crystal & space group & system & method & remark & result & experiment \\
\hline
CuCd$_{2}$F$_{8}$ & C2/m & - & r2SCAN+SOC & - & magnetocrystalline anisotropy constant 0.041 MJ/m³; anisotropy energy E$_{ani}$ 0.035 meV per magnetic atom & - \\
CdScS2 & R-3m & - & LDA & - & DOS near E$_{F}$ (about ±0.2 eV) 0.610 states/eV per atom; ⟨v$_{F}$⟩ 3.428 10⁵ m/s; shear modulus (VRH average) 31.63 GPa; isotropic Young's modulus in the Voigt–Reuss–Hill (VRH) scheme 81.56 GPa; C$_{11}$ 125.1 GPa; C$_{12}$ 39.56 GPa & - \\
Mg2GaSbN4 & Pmn21 & temperature: 300 & r2SCAN & - & lattice thermal conductivity along the most conductive direction at 300 K (BTE, r2SCAN) 75.78 W m-1 K-1; isotopically pure average lattice thermal conductivity at 300 K (r2SCAN, BTE) 64.50 W m-1 K-1; 4-phonon to total scattering rate ratio for heat-carrying modes (phonon BTE, r2SCAN, 300 K) 2.5 %; Λ$_{50}$ at 300 K (phonon BTE, r2SCAN) 313.9 nm; lattice thermal conductivity κ$_{a}$ at 300 K from r2SCAN BTE calculations 75.78 W m-1 K-1; r2SCAN lattice thermal conductivity κ$_{L}$ in the b direction at 300 K from the phonon Boltzmann equation 46.09 W m-1 K-1 & - \\
orthorhombic Y2Mo3O12 & Pbcn & - & r2SCAN & - & volume per atom 20.9 A^3/atom & Y2Mo3O12 (P-421m): volume 16.54 Å³/atom (293 K, diffraction) \\
ScTiAl$_{4}$ & F$\bar{4}$3m & - & r2SCAN & - & R(450 nm) 53 %; R(550 nm) 61 %; R(633 nm) 61 %; R(650 nm) 61 % & - \\
Rh$_{2}$CrGa & P4/mmm & - & r2SCAN & - & mean Bader charge on rhodium atoms -0.75 e; mean Bader charge on chromium atoms 0.95 e; mean Bader charge on gallium atoms 0.55 e & - \\
La$_{2}$Co$_{2}$Sn & C2/c & - & r2SCAN & - & single-crystal elastic constant C46 -4.0 GPa & - \\
NaLiMoF6 & C2/c & - & r2SCAN+U & - & m*$_{DOS}$ (electrons) 20 m_e; N$_{C}$ (300 K) 2.2e+21 cm⁻³; splitting between the lowest CB and the next like-spin CB 0.00 eV; energy of the opposite-spin conduction band minimum above the CBM 1.08 eV; hole mass 32 m_e; valence-band density-of-states effective mass 16 m_e & - \\
zircon-type ZrSiO$_{4}$ & - & yttrium substituting for zirconium complexed with fluorine substituting for oxygen & r2SCAN & - & lowest total energy found for defects 4.06 Å apart minus that of the nearest pair in the 0 charge state 0.34 eV; lowest total energy found for defects 4.25 Å apart minus that of the nearest pair in the 0 charge state 0.26 eV; lowest total energy found for defects 4.37 Å apart minus that of the nearest pair in the 0 charge state 0.32 eV; lowest total energy found for defects 4.55 Å apart minus that of the nearest pair in the 0 charge state 0.20 eV; lowest total energy found for defects 4.91 Å apart minus that of the nearest pair in the 0 charge state 0.29 eV & - \\
La$_{4}$O$_{4}$Se$_{3}$ & Amm2 & - & r2SCAN+SOC & - & Seebeck coefficient S$_{a}$ of the undoped material at 900 K -304 μV K⁻¹; thermoelectric power of the undoped crystal parallel to the b axis at 900 K 147 μV K⁻¹; Seebeck tensor component S$_{cc}$ at 900 K without doping -457 μV K⁻¹ & - \\
Rb$_{2}$MoI$_{5}$Br & Fmm2 & - & r2SCAN+U+rVV10 shifted to the HSE06 gap & - & calculated energy difference ΔE (absorption onset minus band gap) 0.00 eV; lowest photon energy with direct absorption coefficient α$_{dir}$ ≥ 10 μm⁻¹ 0.44 eV; absorption coefficient at 589 nm from direct transitions 2.3 per μm; theoretical maximum power conversion efficiency of a 0.5 μm thick solar cell from direct absorption 0.9 % & - \\
Mn$_{8}$Co & I4/mmm & - & r2SCAN & - & N_3d(E$_{F}$) of Mn in states/(eV·Mn atom) 0.55; N_3d(E$_{F}$) of Co in states/(eV·Co atom) 0.24 & - \\
SiAs$_{4}$Se$_{8}$ & F$\bar{4}$3m & absolute temperature 300 K & r2SCAN+rVV10 & - & phonon frequency below which 50% of the heat is carried 26 cm^-1; phonon frequency below which 90% of the heat is carried 81 cm^-1 & - \\
YRuZn & P-6m2 & - & PET-OMAD-S (machine-learned potential) & - & shear modulus (VRH average) 34.89 GPa; isotropic Young's modulus in the Voigt–Reuss–Hill (VRH) scheme 94.15 GPa; C$_{11}$ 183.3 GPa; C$_{12}$ 123.9 GPa; C$_{13}$ 70.46 GPa; C$_{33}$ 108.3 GPa & - \\
Y2Pd2Sn & P4/mbm & - & r2SCAN & - & bulk modulus K 96 GPa & - \\
CuScSb$_{2}$S$_{5}$ & Cmc2$_{1}$ & sulfur vacancy defect, Wyck. 4a, frac. coords. 0 0.15 0.43, most defect-favoring growth limit & r2SCAN+rVV10 with HSE06 band edges & further charges may be stable & defect formation energy of the +2 charge state for E$_{F}$ at the valence band edge 0.28 eV; defect formation energy of the +1 charge state for E$_{F}$ at the valence band edge 1.18 eV; defect formation energy of the 0 charge state for E$_{F}$ at the valence band edge 1.69 eV & - \\
ordered Ba$_{0.5}$Ca$_{0.5}$As & P$\bar{6}$m2 & absolute temperature 300 K & r2SCAN+rVV10 & - & phonon thermal conductivity in the a direction inside one 100 nm grain 2.9 W m-1 K-1; intragranular κ$_{lat}$ along the b axis (grain size 100 nm) 2.9 W m-1 K-1; c-axis κ$_{ph}$ within one 100 nm crystallite 3.3 W m-1 K-1 & - \\
m-LaNbO$_{4}$ & - & absolute temperature 600 K & r2SCAN & - & median mean free path of heat-carrying phonons 1.8 nm; median v$_{g}$ (heat carriers) 2.8 km/s; median τ of heat-carrying phonons 0.86 ps & - \\
MoMnInC & P$\bar{3}$m1 & - & r2SCAN & - & heat of formation -0.04 eV atom⁻¹ & - \\
Y2MgNi2 & Immm & - & r2SCAN & - & real part of the dielectric function at 633 nm -3.7; absorptive part ε$_{2}$ of the complex permittivity for 633 nm light 18 & - \\
Li2ZnSnTe4 & Pc & - & r2SCAN+rVV10 & - & average Bader volume per Li atom 4.0 Å³; average Bader volume per Zn atom 17.0 Å³; average Bader volume per Sn atom 25.7 Å³; average Bader volume per Te atom 49.4 Å³ & - \\
SrAg2AlSi & Imm2 & - & r2SCAN & - & imaginary part of the interband dielectric function at 3 eV 14; imaginary part of the interband dielectric function at 5 eV 5.5 & - \\
CuAlP$_{2}$S$_{6}$ & R3 & - & r2SCAN+rVV10 & - & Al NQCC (absolute value) 0.667 MHz; highest pure quadrupole resonance frequency of aluminum 0.200 MHz & - \\
Ca2SiS4 & Pnma & - & r2SCAN+rVV10 & - & magnetization M 0.00 Bohr magnetons per atom & - \\